First-principles data

CaCoN (space group P42/mmc) was studied in DFT (r2SCAN), where its effective mass of electrons in the (001) plane equals 5.0 m_0 and its effective mass of electrons along the crystallographic c axis equals 0.099 m_0.

K3NS2O6·H2O (space group P-1) was studied in DFT (r2SCAN), where its magnetic moment equals 0.00 μ_B/atom.

Holes in LaAuO3 (space group Pbcm) was studied in HSE06 + spin-orbit coupling, where its absolute Seebeck coefficient S(T = 900 K) at doping level N = 1e+18 cm⁻³ equals 788 uV/K, its absolute Seebeck coefficient S(T = 900 K) at doping level N = 1e+19 cm⁻³ equals 590 uV/K, its absolute Seebeck coefficient S(T = 900 K) at doping level N = 1e+20 cm⁻³ equals 392 uV/K and its absolute Seebeck coefficient S(T = 900 K) at doping level N = 1e+21 cm⁻³ equals 193 uV/K.

Within r2SCAN0, Sr2CdTeO6 (space group Fm-3m) is found to have a calculated band gap of 4.51 eV. In experiments on Sr2CdTeO6 (P21/c), the band gap is 3.8 eV (powder, diffuse reflectance).

Within DFT (r2SCAN), CsTlSeO3 (space group P-3m1) is found to have a principal EFG component Vzz at the Cs site of 4.19 ×10²¹ V/m², an asymmetry parameter η of the Cs EFG tensor of 0.00, a magnitude of e²qQ/h at the Cs site of 0.347 MHz, a highest pure quadrupole resonance frequency of cesium of 0.074 MHz, a principal EFG component Vzz at the Se site of -32.3 ×10²¹ V/m² and an asymmetry parameter η of the Se EFG tensor of 0.00.

Within hybrid DFT (HSE06), the RbV3O8 (010) surface (space group P21/m) (VO termination above O, from the bulk band edges) is found to have a surface electron affinity (EA) of 5.20 eV.

RbK3Zn4Br12 (space group R32) was studied in r2SCAN+rVV10, where its number of 4p electrons per rubidium atom in filled states equals 6.0, its centre of gravity of the occupied Rb 4p states with respect to the top of the valence band equals -9.13 eV, its number of 3p electrons per potassium atom in filled states equals 6.0, its centre of gravity of the occupied K 3p states with respect to the top of the valence band equals -11.56 eV, its number of 3d electrons per zinc atom in filled states equals 10 and its centre of gravity of the occupied Zn 3d states with respect to the top of the valence band equals -5.32 eV.

Within DFT (r2SCAN), YNbO3 (space group Pnma) is found to have a magnetic moment of 0.00 μ_B/atom.

Within DFT (r2SCAN), RbSbO2 (space group C2/c) is found to have a frequency of the strongest IR mode of 275 1/cm, an intensity of the strongest IR band of 1138 km/mol, an IR intensity summed over all modes of 2036 km/mol and a highest polar LO phonon frequency of 655 1/cm.

N-type carriers in Sr5Sb3F (space group I4/mcm) was studied in HSE06 + spin-orbit coupling, where its absolute Seebeck coefficient S(T = 600 K) at doping level N = 1e+18 cm⁻³ equals -599 uV/K, its absolute Seebeck coefficient S(T = 600 K) at doping level N = 1e+19 cm⁻³ equals -402 uV/K, its absolute Seebeck coefficient S(T = 600 K) at doping level N = 1e+20 cm⁻³ equals -215 uV/K and its absolute Seebeck coefficient S(T = 600 K) at doping level N = 1e+21 cm⁻³ equals -67 uV/K.

Within DFT (r2SCAN), SrPdPtGe2 (space group P4/nmm) is found to have a number of 4d electrons per palladium atom in filled states of 9.3, an EF-referenced center of mass of the occupied Pd 4d partial DOS of -3.44 eV, a number of 5d electrons per platinum atom in filled states of 9.0, an EF-referenced center of mass of the occupied Pt 5d partial DOS of -3.88 eV, a number of 4s electrons per germanium atom in filled states of 1.5 and an EF-referenced center of mass of the occupied Ge 4s partial DOS of -8.85 eV.

Within DFT (r2SCAN), Ca10V6O25 (space group P-6) is found to have a powder SHG coefficient of 1.06 pm/V, a maximum SHG coefficient d for parallel pump and harmonic polarizations of 1.54 pm/V and a Miller's delta of 0.081 pm/V.